We ran PBEsol on the (110) surface of Mn3FeNi2 [P4/mmm] (6.0 Å film) (remark: doubtful) and found that its electron work function is 4.8 eV.

When ZrMn5P3 [P2_1/m, #11] is calculated with r2SCAN, the atomic volume is 13 Å3/atom.

We ran r2SCAN on La2ZnIn2 [C2/m, #12] and found that its EFG Vzz (Zn) is 3.08 ×10²¹ V/m², its electric field gradient asymmetry η at the zinc nucleus is 0.62, its modulus of the zinc nuclear quadrupole coupling e²Qq/h is 9.08 MHz and its highest nuclear quadrupole resonance frequency of zinc is 2.56 MHz.

When AgCrTiS4 [I2_12_12_1, #24] is calculated with r2SCAN, the mean Cr spin magnetic moment including the spin polarization it induces is 3 μ_B.

When ThCu4Si3 [P4/mmm, #123] is calculated with r2SCAN, the per-atom electron population of the occupied Th(6d) states is 3.1, the occupied Th 6d band centre relative to EF is -3.15 eV, the per-atom electron population of the occupied Th(5f) states is 0.5, the occupied Th 5f band centre relative to EF is -2.16 eV, the per-atom electron population of the occupied Cu(3d) states is 9.7 and the occupied Cu 3d band centre relative to EF is -3.62 eV.

When electrons in magnesium metastannate [R3c, #161] is calculated with r2SCAN + SOC, the absolute Seebeck coefficient S(T = 300 K) at doping level N = 1e+18 cm⁻³ is -349 μV/K, the absolute Seebeck coefficient S(T = 300 K) at doping level N = 1e+19 cm⁻³ is -165 μV/K and the absolute Seebeck coefficient S(T = 300 K) at doping level N = 1e+20 cm⁻³ is -47 μV/K.

When NaPdNpSe3 [P21/m] is calculated with r2SCAN+rVV10, the largest on-site spin moment (sphere-integrated) is 3.14 μ_B.

When ScIn3AlN5 [Imm2, #44] (+1% equibiaxial strain in (001)) is calculated with r2SCAN+SOC, the calculated electronic band gap is 0.9 eV.

We ran r2SCAN on CaTi2Rh3 [P4/mmm, #123] and found that its spectral reflectance R(λ) at 450 nm is 49 %, its spectral reflectance R(λ) at 550 nm is 44 %, its spectral reflectance R(λ) at 633 nm is 47 % and its spectral reflectance R(λ) at 650 nm is 47 %.

We ran r2SCAN+rVV10 on RbMg3CdSb3 [Pmm2, #25] and found that its atomic volume is 31 Å3/atom.

When the (211) surface of Cu3AuO2 [I4132] is calculated with r2SCAN+U, the surface energy γ is 0.8 J/m2.

We ran r2SCAN+rVV10 on P4/nmm TaMoN(001) on Pbcn MgTe2O5(110) (remark: this method failed a lab check: work of separation) and found that its work of interfacial separation is 1.34 J/m2.

We ran r2SCAN+rVV10 on C10H16N2S2 [C2/c, #15] and found that its Bader volume averaged over C sites is 8.2 Å3, its Bader volume averaged over H sites is 6.1 Å3, its Bader volume averaged over N sites is 10.8 Å3 and its Bader volume averaged over S sites is 31.3 Å3.

When KAu3S2 [R-3m, #166] is calculated with MACE-MPA-0 (machine-learned potential), the compression modulus is 47 GPa.

We ran PBEsol on BaSrLi2S2F2 [P4mm, #99] and found that its electron effective mass m* is 0.56 m0.

We ran AM05 on CsInS2 [I4/mcm, #140] and found that its formation energy is -0.9 eV atom⁻¹.

We ran r2SCAN on BaPb2BrF5 [P4/nmm, #129] (T = 300 K) and found that its a-axis κph within one 100 nm crystallite is 1.1 W/mK, its grain-interior phonon thermal conductivity parallel to b at 100 nm grain size is 1.1 W/mK and its lattice thermal conductivity along the c axis within a single 100 nm grain is 0.42 W/mK.

We ran r2SCAN+D3(BJ) on a sheet of TaV3Te8 [R-3m, #166] (2L) (remark: doubtful: the cells may differ in a second way, such as a distortion that only some of them made, so their differences needn't come from the stated change) and found that its energy of cleavage is 0.3 J/m2.

When Ge5SbTe7 [Cm] is calculated with r2SCAN+rVV10, the Bader volume averaged over Ge sites is 20.0 Å3, the Bader volume averaged over Sb sites is 27.6 Å3 and the Bader volume averaged over Te sites is 33.9 Å3.

We ran r2SCAN on Ca4Mg3Ag [P4/mmm, #123] and found that its interband contribution to ε2 at 3 eV is 4.9 and its interband contribution to ε2 at 5 eV is 2.2.

We ran r2SCAN on Sr8MgPt2 [C2/m, #12] and found that its EFG Vzz (Mg) is -0.95 ×10²¹ V/m², its electric field gradient asymmetry η at the magnesium nucleus is 0.19, its modulus of the magnesium nuclear quadrupole coupling e²Qq/h is 4.56 MHz and its highest nuclear quadrupole resonance frequency of magnesium is 1.36 MHz.

We ran r2SCAN + SOC on ScFePd6 [Fm-3m, #225] and found that its orbital magnetic moment of scandium with spins along the a axis is -0.002 μ_B, its orbital magnetic moment of iron with spins along the a axis is 0.049 μ_B and its orbital magnetic moment of palladium with spins along the a axis is 0.017 μ_B.

We ran an optimally tuned hybrid on chalcopyrite MgSiP2 [I-42d] and found that its calculated electronic band gap is 2.2 eV. As measured, MgSiP2 (I-42d) has a band gap of 2.34 eV (chalcopyrite, UV-vis-NIR transmittance).

We ran r2SCAN+rVV10 on amorphous Si48B29H23 at 2.258 g/cm³ (remark: a learned potential made the glass; this method failed its lab check; its conductivities tend to be low) and found that its Allen-Feldman thermal conductivity at 300 K is 0.601 W/mK and its α(300 K) is 0.306 mm²/s.